Reported measurements

| compound | cell volume V [Å³], lab-measured |
|---|---|
| Fe2TeO6 (P42/mnm, 18 atoms per cell, diffraction) | 192.9 |
| Al3FeSiBO9 (Pnma, 60 atoms per cell, diffraction) | 665.3 |
| AlCuSe2 (I-42d, 16 atoms per cell, diffraction) | 344.6 |
| Ti4Cu2O (Fd-3m, Z = 16, diffraction) | 1495 |
| USi2Ru2 (I4/mmm, 10 atoms per cell, diffraction) | 171.6 |
| NaBC4O8 (Cmcm, 56 atoms per cell, 295 K, diffraction) | 657.3 |
| CeTiGe (I4/mmm, 12 atoms per cell, polycrystal, X-ray powder diffraction) | 273.9 |
| FePH4O6 (P21/c, 48 atoms per cell, 295 K, diffraction) | 449.1 |
| U2OsAl3 (MgZn2 type, P63/mmc, 12 atoms per cell) | 212.6 |
| Ir (Fm-3m, 4 atoms per cell, 303 K) | 56.55 |
| ZnBi2O6 (trirutile, P42/mnm, 18 atoms per cell, X-ray diffraction) | 228.5 |
| C9H9NO3 (P-1, 44 atoms per cell, 294 K, diffraction) | 440.4 |
| NdRhIn (Fe2P type, P-62m, Z = 3) | 198 |
| ThSb2 (Cu2Sb type (C38), P4/nmm, Z = 2, X-ray diffraction) | 173.8 |
| NiSi2 (cubic, Fm-3m, Z = 4) | 158 |
| C5H10N3Cl (P21/c, 76 atoms per cell, 150 K, diffraction) | 726.7 |
| InBi (P4/nmm, 4 atoms per cell) | 120.2 |
| RhPb2 (I4/mcm, 12 atoms per cell, diffraction) | 258.9 |
| V (bcc, Im-3m, 2 atoms per cell, 298 K) | 28.09 |
| C2H2O4 (Pbca, 32 atoms per cell, single crystal, 298 K, single-crystal X-ray diffraction) | 315.3 |
| C11H6N2 (P-1, Z = 2, 100 K, diffraction) | 410.4 |
| EuTe (rock salt, Fm-3m, 8 atoms per cell, undoped, insulating) | 287.2 |
| C6H6BO4N (P21/c, Z = 4, 150 K, diffraction) | 735 |
| AsP3H18C6S6O6 (P-1, 80 atoms per cell, 296 K, diffraction) | 1082 |